Calculated properties

Crystal	Space group	Case	measured	Theory	Remark	Result
Nb3Ni5Sb5	Imm2	-	-	DFT (PBE)	-	density 7.52 g/cm³; energy above competing phases 37 meV/atom; cohesive energy 4.75 eV/atom; states at Fermi level 0.21 per eV per atom
Pd2HfTl	Fm-3m	-	-	DFT (r2SCAN)	-	volume 17.9 Å³ per atom
Ti2Pt2GeSi	P-4m2	-	-	DFT (PBEsol)	without LO-TO splitting	top optical phonon 340 cm⁻¹
TiAl3-type NbGa<sub>3</sub>	-	(001) in-plane biaxial strain of -1.5%	-	DFT (PBEsol)	-	strain normal to the (001) plane 0.630 %
cubic Cs<sub>2</sub>CoF<sub>6</sub>	Fm-3m	-	-	hybrid DFT (HSE06)	-	calculated least direct gap 3.85 eV
trigonal Ba<sub>2</sub>I<sub>2</sub>O<sub>3</sub>	P-3m1	-	-	r2SCAN+rVV10	-	density 4.53 g/cm³; energy above competing phases 96 meV/atom; cohesive energy 4.31 eV/atom
monoclinic Ag<sub>3</sub>Co<sub>2</sub>F<sub>7</sub>	Cm	-	-	r2SCAN+U	-	energy of formation -1.75 eV per atom
La2NiScO6	P21/c	-	-	r2SCAN+U	-	energy of formation -3.16 eV per atom
trigonal Ti<sub>4</sub>V<sub>2</sub>CN	P-3m1	-	-	DFT (r2SCAN)	-	density of states within about 0.2 eV of the Fermi level 1.053 states/eV per atom
Ge–35% Si alloy with gallium doping of 10^20.35 cm⁻³, grown at 900 °C and a hydrogen partial pressure of 10^0 bar	-	-	-	VASP (PBEsol with hybrid band edges)	-	log10 of the holes per cm³ 20.35; acceptor level 0.0204 eV; supersaturation -0.0336 eV
tetragonal K<sub>2</sub>NaCuH<sub>6</sub>	I4/mmm	-	-	hybrid DFT (HSE06)	-	calculated least direct gap 2.43 eV
cubic LiZnP	F-43m	-	-	optB88-vdW	-	lowest optical phonon at the zone centre (negative if imaginary) 228.8 cm⁻¹
Pb2CdWO6	R3	-	-	at 0 K, r2SCAN	-	largest clamped Pockels coefficient r 12.96 pm/V; largest clamped n³r 175.8 pm/V; clamped n³r over the permittivity along the field in the best direction 4.80 pm/V
monoclinic Ga<sub>3</sub>AlO<sub>6</sub>	Cm	Sc substituting for Ga (ScGa) (site 3 of 3), 1 in every 9 substituted	Al0.5Ga1.5O3 (alloy, monoclinic beta, C2/m): band gap 5.15 eV (film, XPS energy loss onset)	DFT (PBE)	-	calculated widest gap near the Fermi level 2.872 eV; calculated gap between filled and empty levels 2.872 eV
AgBr	P63/mmc	-	AgBr (Fm-3m): electronic permittivity 4.68 (used in low-temperature polaron analysis)	DFT (r2SCAN)	-	electronic permittivity 5.16; lowest optical vibration 52 cm⁻¹; highest vibration at Γ, with the longitudinal shift 130 cm⁻¹; frequency of Ag in step with its own copies 64 cm⁻¹
tetragonal Zr<sub>2</sub>TaWN<sub>2</sub>	P4mm	-	-	revPBE	-	energy of formation -0.36 eV per atom
BiInSe3	Pnma	-	-	the RPA on formation and cohesion (on PBEsol's orbitals)	-	formation energy by the RPA -0.50 eV per atom; cohesive energy by the RPA 2.86 eV per atom
TcAgP4	C2/m	-	-	DFT (r2SCAN)	-	volume 17.2 Å³ per atom
triclinic La<sub>2</sub>C<sub>2</sub>I	P-1	-	-	DFT (r2SCAN)	-	ratio of the middle to the lowest plasma frequency 10.9
monoclinic CaBiO<sub>2</sub>Br	C2/m	-	-	r2SCAN+rVV10	-	calculated band gap 3.69 eV
rhombohedral FeIrF<sub>6</sub>	R-3	-	-	DFT (r2SCAN)	-	density 6.09 g/cm³; energy above competing phases 5 meV/atom; cohesive energy 4.21 eV/atom
DyPd2In	Fm-3m	-	-	DFT (PBE)	4f moments left out	net moment 0.00 μB per atom
cubic CaPb<sub>3</sub>Se<sub>4</sub>	Pm-3m	-	-	DFT (r2SCAN)	doubtful: it includes the strain energy of another functional's geometry	energy of mixing from CaSe and PbSe in the Fm-3m structure 7.038 meV/atom
tetragonal Ti<sub>2</sub>Ge<sub>2</sub>SbTe	P4mm	-	-	phonons alone in PBEsol, at 300 K	-	mean free path of electrons at 300 K 9.9 nm